Simulation summary

Cu2Bi2O2SSe [P4mm] / HSE06+D3(BJ) / computed minimum vertical band gap 1.670 eV / hole effective mass mh* harmonically averaged over directions 0.509 m_0 / modulus of rigidity (Hill average) 48.69 GPa / aggregate Young's modulus Y (VRH) 126.1 GPa / elastic tensor component C11 183.1 GPa / elastic tensor component C12 81.86 GPa; vs measured: BiCuOS0.5Se0.5 (alloy, P4/nmm): band gap = 0.89 eV (infrared diffuse reflectance)
CoF6Ge2 [#15] / HSE06 / computed minimum direct band gap 5.04 eV